orthorhombic BiCdO₂I (space group Amm2) was studied in r²SCAN+rVV10, where its density equals 7.43 g/cm³, its energy above competing phases equals 10 meV/atom and its cohesive energy equals 3.39 eV/atom. tetragonal K₂BaTa₂O₇ (space group I4mm) was studied in DFT (r2SCAN), where its density equals 6.63 g/cm³ and its cohesive energy equals 6.26 eV/atom. Within PET-OMat-S+D3(BJ) (machine-learned potential), Nowotny–Juza lithium zinc arsenide (-3% biaxial strain parallel to (001)) is found to have an energy relative to the unstrained cell of 12.45 meV/atom and a mean in-plane stress, positive in tension of -4.170 GPa. ScO(OH) (space group Pmn21) was studied in DFT (r2SCAN), where its largest coupling of a longitudinal thickness vibration equals 4.3 %, its largest longitudinal piezoelectric strain coefficient equals 4.8 pC/N, its largest longitudinal piezoelectric stress coefficient equals 1.17 C/m², its largest longitudinal piezoelectric voltage coefficient equals 35.2 mV m/N, its hydrostatic piezoelectric coefficient equals 5.0 pC/N and its largest piezoelectric shear coefficient equals 5.0 pC/N. Within PET-OMat-S (machine-learned potential), ZnIn2 (space group Fm-3m) (remark: without LO-TO splitting) is found to have a top optical phonon of 115 cm⁻¹. Within DFT-PBE, Sb substituting for Te (next to 2 Mo and 1 W) in a sheet of WMoTe4 (1 in 24) is found to have a calculated widest gap near the Fermi level of 1.002 eV and a calculated gap between filled and empty levels of 0.000 eV. A two-dimensional (2D) nanosheet of monoclinic Bi₂Sb₄Te₉ (space group C2/m) (2 ML) was studied in PET-OMAD-S+D3(BJ) (machine-learned potential), where its cleavage energy equals 0.78 J/m². Within DFT (LDA), Heusler LiPd₂Ge (space group Fm3̄m) is found to have a density of states within about 0.2 eV of the Fermi level of 0.446 states/eV per atom and a mean Fermi velocity of 7.114 10⁵ m/s. Within DFT (r2SCAN), trigonal thallium(I) oxide (space group P3̄m1) is found to have a calculated band gap of 0.82 eV. Within DFT (r2SCAN), monoclinic Li₄CuCl₅ (space group P2₁/m) is found to have a volume of 17.4 Å³ per atom. Within DFT-PBEsol, rhombohedral NaInSe₂ (space group R3̄m) (constrained to the NaInS₂ lattice) is found to have a mean electron mass of 0.31 electron masses. B1 potassium bromide was studied in DFT-PBE, where its calculated band gap equals 4.34 eV. Experiment gives it a band gap of 7.4 eV (rock salt, mostly low-temperature values). monoclinic RbSeO₂F (space group Pc) was studied in hybrid DFT (HSE06), where its calculated least direct gap equals 4.15 eV. tetragonal NaRhGe (space group I4/mmm) was studied in DFT (r2SCAN), where its density equals 5.65 g/cm³, its energy above competing phases equals 239 meV/atom, its cohesive energy equals 3.76 eV/atom and its states at Fermi level equals 0.56 per eV per atom. triclinic Be₆B₂O₉ (space group P1) was studied in hybrid DFT (HSE06), where its bulk modulus in HSE06 equals 221 GPa, its shear modulus in HSE06 equals 165 GPa and its Young's modulus in HSE06 equals 396 GPa. Within DFT (r2SCAN), tetragonal CaMg₄PbGe₂ (space group P4/mmm) is found to have a volume of 23.9 Å³ per atom. tetragonal Ce₂Ir₂In (space group P4/mbm) was studied in DFT (r2SCAN), where its density equals 11.89 g/cm³, its energy above competing phases equals 4 meV/atom, its cohesive energy equals 5.72 eV/atom and its states at Fermi level equals 1.18 per eV per atom. tetragonal In₃PbBi (space group I4mm) was studied in DFT (r2SCAN), where its density equals 7.45 g/cm³, its cohesive energy equals 2.30 eV/atom and its states at Fermi level equals 0.442 per eV per atom. tetragonal Nb₄RuSb₄ (space group I4/m) was studied in DFT-PBEsol, where its energy of formation equals -0.25 eV per atom. Within r²SCAN+D4, S4N4 (space group I-4m2) is found to have a calculated least direct gap of 2.20 eV. monoclinic Sr₂CdTeO₆ (space group P2₁/c) was studied in hybrid DFT (HSE06), where its calculated least direct gap equals 3.58 eV. In experiments on Sr2CdTeO6 (P21/c), the band gap is 3.8 eV (powder, diffuse reflectance). Within PET-OMat-S (machine-learned potential), Ta substituting for Nb in NbMoN2 (space group Pmm2) (1 in 8) is found to have a substitution energy of -0.18 eV. Within r²SCAN+rVV10, tetragonal Tl₂PbF₄ (space group I4/mmm) is found to have a volume of 19.7 Å³ per atom. RbHTe (space group R3m) was studied in r²SCAN+rVV10, where its density equals 3.54 g/cm³, its energy above competing phases equals 53 meV/atom and its cohesive energy equals 2.53 eV/atom.